Ca2InSbO6 in C2/m
functional: hybrid DFT (HSE06)
theoretical least direct gap: 4.01 eV
theoretical band gap with spin-orbit coupling: 3.86 eV
theoretical least direct gap with spin-orbit coupling: 4.01 eV
experiment: Ca2InSbO6 (P21/c): band gap = 4.5 eV (powder, diffuse reflectance)

zinc-blende InSb, geometry from r2SCAN plus rVV10 nonlocal correlation
functional: G0W0@HSE06
theoretical least direct gap: 0.36 eV
experiment: band gap = 0.18 eV (cubic, 300 K)

La3ONSe2 in C2/m
functional: hybrid DFT (HSE06)
theoretical least direct gap: 2.81 eV
theoretical band gap with spin-orbit coupling: 2.68 eV

FeLi$_2$Te$_2$ in C2/m
functional: DFT (r2SCAN)
theoretical least direct gap: 0.91 eV

AgBiO$_6$Te in P$\bar{3}$1c
functional: hybrid DFT (HSE06)
theoretical least direct gap: 0.57 eV
theoretical band gap with spin-orbit coupling: 0.56 eV
theoretical least direct gap with spin-orbit coupling: 0.58 eV

C$_{10}$H$_{20}$O$_3$S$_2$ in P$\bar{1}$
functional: hybrid DFT (HSE06)
theoretical least direct gap: 5.77 eV
theoretical band gap with spin-orbit coupling: 5.71 eV

BiO$_8$SbSc$_2$ in Cmmm
functional: hybrid DFT (HSE06)
theoretical least direct gap: 2.15 eV
theoretical band gap with spin-orbit coupling: 2.19 eV
theoretical least direct gap with spin-orbit coupling: 2.19 eV

Li$_3$Se$_4$V in P$\bar{4}$3m
functional: hybrid DFT (HSE06)
theoretical least direct gap: 2.72 eV
theoretical band gap with spin-orbit coupling: 2.44 eV